Computed values

With DFT (r2SCAN), we obtain for hexagonal hafnium(IV) telluride (P6$_3$mc, hexagonal) a ΔH$_f$ of -1.0 eV atom⁻¹.
Calculations on inverse spinel cobalt ferrite (Imma, orthorhombic) with B3LYP yield a ΔH$_f$ of -1.7 eV atom⁻¹. When CoFe2O4 (Fd-3m) is measured, the formation enthalpy is -1089 kJ/mol, or -1.612 eV/atom (298 K, Kubaschewski's thermochemical tables).
With DFT (r2SCAN), we obtain for orthorhombic CoNi$_2$P (Pnma, orthorhombic) a ΔH$_f$ of -0.3 eV atom⁻¹.
With hybrid DFT (HSE06), we obtain for cubic perovskite BaNbO3 (Pm-3m) (remark: doubtful: it includes the strain energy of another functional's geometry) a ΔH$_f$ of -3.0 eV atom⁻¹.
Calculations on cubic GaPd$_{12}$Y$_4$ (Im$\bar{3}$m, cubic) with DFT (r2SCAN) yield a ΔH$_f$ of -0.9 eV atom⁻¹.
Calculations on trigonal As$_3$GaIn$_2$ (P3m1, trigonal) with DFT (LDA) yield a ΔH$_f$ of -0.2 eV atom⁻¹.
With DFT (r2SCAN), we obtain for tetragonal Ba$_2$Cu$_2$NiO$_2$Se$_2$ (I4/mmm, tetragonal) a ΔH$_f$ of -1.5 eV atom⁻¹.
Calculations on triclinic C$_{11}$H$_7$ClO$_3$ (P$\bar{1}$, triclinic) with r2SCAN+rVV10 yield a ΔH$_f$ of -0.2 eV atom⁻¹.
With DFT (r2SCAN), we obtain for Zn7Ga5 (C2/m) a ΔH$_f$ of 0.1 eV atom⁻¹.
With r2SCAN+U+rVV10, we obtain for triclinic iron(III) selenite (P1, triclinic) a ΔH$_f$ of -1.1 eV atom⁻¹. As measured, Fe2(SeO3)3 (phase not stated) has a formation enthalpy of -1706.2 kJ/mol (298 K).
Calculations on Zr2TiCu (P4/mmm) with DFT (r2SCAN) yield a ΔH$_f$ of -0.1 eV atom⁻¹.
Calculations on Ca3SnH2 (Cmcm) with DFT (r2SCAN) yield a ΔH$_f$ of -0.7 eV atom⁻¹.
With DFT (r2SCAN), we obtain for monoclinic Ce$_2$MnSe$_4$ (Pc, monoclinic) a ΔH$_f$ of -1.8 eV atom⁻¹.
With DFT (r2SCAN), we obtain for a statistically disordered mixed crystal of Hf$_x$Y$_{1-x}$IrGe (x = 0.75) (Pnma, orthorhombic) a ΔH$_f$ of -0.9 eV atom⁻¹.
With OFR2, we obtain for orthorhombic FeMn$_5$ (Cmmm, orthorhombic) (remark: doubtful) a ΔH$_f$ of 0.0 eV atom⁻¹.
Calculations on monoclinic C$_{10}$H$_4$Cl$_2$N$_4$S$_4$ (P2$_1$/c, monoclinic) with r2SCAN+rVV10 yield a ΔH$_f$ of 0.1 eV atom⁻¹.